Calculations on chalcopyrite BeGeN2 with PBEsol yield an orientationally averaged refractive index in the long-wavelength limit of 2.306 and a n_e − n_o of 0.018.
Calculations on monoclinic YAtCl2 [C2/m] with r2SCAN+rVV10 yield an electron effective mass along a direction 2° from [101] of 0.70 m_0, an effective electron mass in the b direction of 0.79 m_0 and an electron effective mass along a direction 4° from [10−1] of 2.2 m_0.
Calculations on CuHgSI [Pna21] with r2SCAN+rVV10 yield a heat of formation of -0.27 eV atom⁻¹.
With r2SCAN+U, we obtain for rhombohedral BiNi4O8 [R-3] a Pugh ratio (K/G) of 1.75, a longitudinal speed of sound of 5.83 km s⁻¹, a shear-wave speed c_s of 3.32 km s⁻¹, a v_m of 3.69 km s⁻¹, a Debye temperature (Θ_D) of 489 K and a theoretical minimum κ_L of 1.4 W/(m K).
With vdW-DF-cx, we obtain for rhombohedral HfSeH2 [R3m] (remark: without LO-TO splitting) a highest phonon wavenumber at q = 0 (without LO–TO splitting) of 1420 cm^-1.
Calculations on orthorhombic V4Pd [Fmmm] (12 GPa) with PBEsol yield an incompressibility of 254 GPa.
With r2SCAN, we obtain for tetragonal LaRuAl5 [P4/mmm] a real dielectric function ε_1(633 nm) of 0.69 and an imaginary part of the dielectric constant at a wavelength of 633 nm of 14.
Calculations on trigonal Cs3RbAg2F9 [P-3m1] with r2SCAN yield an average volume per atom of 19.4 Å³ per atom.
Calculations on La2TeO6 [P21/c] with r2SCAN yield a hole effective mass along [010] of 2.7 m_0, a hole effective mass m_h* at 22° from the (100) normal of 8.1 m_0 and an effective hole mass m_h parallel to [10−1] of 40 m_0.
Calculations on monoclinic tetrafluorobenzene (C6H2F4) [P2_1/c] (8 GPa) with PET-OMat-S+D3(BJ) (machine-learned potential) yield an average volume per atom of 8.6 Å³ per atom. Measurements on C6H2F4 (P21/c) at ambient pressure find a volume of 11.81 Å³/atom (173 K, diffraction).
With r2SCAN+rVV10, we obtain for monolayer MoSe2 stacked on monolayer MoSSe an interface binding energy of 17.4 meV/Å^2, an interlayer distance of 3.55 Å and an interface dipole barrier of 0.00516 eV.
Calculations on rhombohedral Na4PaPu3S8 [R-3m] with r2SCAN yield a mean net atomic charge of Na from Bader analysis of 0.87 e, a mean net atomic charge of Pa from Bader analysis of 2.19 e, a mean net atomic charge of Pu from Bader analysis of 1.72 e and a mean net atomic charge of S from Bader analysis of -1.35 e.
Calculations on orthorhombic Ba2MnPuS5 [Cmc2_1] with r2SCAN+rVV10 yield an average volume per atom of 26.0 Å³ per atom.
Calculations on ZnSbSe [Pmn21] with rev-vdW-DF2 yield a heat of formation of -0.15 eV atom⁻¹.
Calculations on MgCd2P2 [P-3m1] with HSE06 yield a calculated bandgap energy of 0.94 eV.
Calculations on LiCu2Ge [Fm-3m] with r2SCAN yield a root-mean-square Fermi speed ⟨v_F²⟩^(1/2) of 11.29 10⁵ m/s, a plasma energy along the a direction of 7.78 eV, an ω_p,b of 7.78 eV and an ω_p (E ∥ c) of 7.78 eV.